First-principles data

Formula & Space group & Case & Theory & Remark & Calculated bandgap energy [eV] & lab value \\
\hline
Fe$_2$Se$_3$ & R$\bar{3}$ & spins ferromagnetic & PBEsol & - & 0.00 & - \\
Rb2PaUO6 & P4/mmm & - & HSE06 & - & 3.81 & - \\
CaGa$_6$Al$_2$ & Immm & - & r2SCAN & - & 0.00 & - \\
Na$_3$Zn$_2$SbO$_6$ & C2/m & - & r2SCAN & - & 2.84 & - \\
CsBrF$_6$ & R$\bar{3}$m & - & HSE06 & - & 5.26 & - \\
KB$_3$S$_5$ & P1 & +1.2% uniaxial strain along [010] & evGW0@r2SCAN & - & 4.70 & - \\
Zn$_4$Al$_4$Sb$_3$AsTe$_4$ & Pm & - & HSE06 & - & 1.98 & - \\
LiHgRhF$_6$ & P$\bar{3}$1c & - & HSE06 & - & 3.59 & - \\
Na4LiIO6 & C2/m & - & r2SCAN & - & 2.96 & - \\
Pt$_3$In$_2$ & P6$_3$/mmc & - & OFR2 & - & 0.00 & band gap 0 eV (a metal, no gap) \\
C$_9$H$_{14}$BrNO & Cc & - & HSE06 & - & 4.64 & - \\
K$_4$Cd$_4$As$_2$BiSb & I4mm & - & r2SCAN+SOC & - & 0.16 & - \\
fct FePt & - & +3% uniaxial strain along [100] & HSE12s & - & 0.00 & - \\
Al$_5$PAsSb$_3$ & R3m & - & HSE12 & - & 1.27 & - \\
K2AgUCl8 & P2/m & - & r2SCAN+U & - & 0.86 & - \\
Ca2YScS4 & P2/m & - & HSE06 & - & 0.00 & - \\
SbS$_2$ & C2/m & -1% biaxial strain in the (001) plane & HSE06+D3(BJ) & - & 1.00 & - \\
ordered NbSe$_{0.25}$S$_{1.75}$ & P3m1 & - & HSE12 & - & 0.00 & - \\
ZnScVO$_4$ & C2/m & - & r2SCAN+U & - & 1.20 & - \\
Nb$_3$Mo$_2$Ru & - & slab cut parallel to the (010) plane, about 14 Å thick ({110} on the underlying cubic axes), with Pt for the outermost Ru & MVS & - & 0.00 & - \\
spinel CdFe$_2$O$_4$ & - & on the r2SCAN+U structure & G0W0 from r2SCAN & - & 2.83 & band gap 2.3 eV (n-type) \\
LaTlSeTe & P$\bar{6}$m2 & - & HSE06 & - & 1.89 & - \\
Cu4O3 & I41/amd & +0.75% uniaxial strain along [100] & HSE06 & doubtful & 1.81 & Cu4O3 (I41/amd): band gap 1.5 eV (film, optical absorption) \\
YPd$_2$Al$_3$ & P6/mmm & +1.5% biaxial strain in the (10-10) plane & HISS & - & 0.00 & - \\